According to GW (G0W0 from PBE), InGaAlN3 [#156] has a computed bandgap energy of 1.7 eV.
At the r2SCAN level, ZrHg3GeTe [#129] shows a computed bandgap energy of 0.0 eV.
Experimentally, PbWO4 (I41/a) has a band gap of 3.9 eV (scheelite). According to HSE06, tetragonal lead tungstate has a computed bandgap energy of 4.4 eV.
At the PBEsol level, Zn3Ga2 [#166] (fixed Li3Ga2 cell) shows a computed bandgap energy of 0.0 eV.
At the r2SCAN level, KCu2VS4 [#40] shows a computed bandgap energy of 1.2 eV.
At the r2SCAN+U+rVV10 level, MnTiI2Cl2 [#15] shows a computed bandgap energy of 2.0 eV.
At the HSE06 level, BaSnTi2O6 [#107] shows a computed bandgap energy of 2.7 eV.
Experimentally, VB2 (P6/mmm) has a band gap of 0 eV (a metal, no gap). At the LDA+SOC level, AlB2-type vanadium diboride [#191] shows a computed bandgap energy of 0.0 eV.
At the HSE06 level, lutetium carbodiimide (Lu2(CN2)3) [#12] shows a computed bandgap energy of 4.8 eV.
At the HSE06 level, BiIrS [P213] shows a computed bandgap energy of 1.4 eV.
At the HSE06 level, Cd2OS [#21] shows a computed bandgap energy of 1.2 eV.
Experimentally, bulk VMoO5 (P4/n) has an optical gap of 0.9 eV (direct allowed extrapolation, lower of two edges, photoacoustic spectroscopy). According to rVV10, a sheet of VMoO5 [P4/n] (1 layer) (remark: doubtful: the gap is so narrow that the bands may be crossed or inverted) has a computed bandgap energy of 0.1 eV.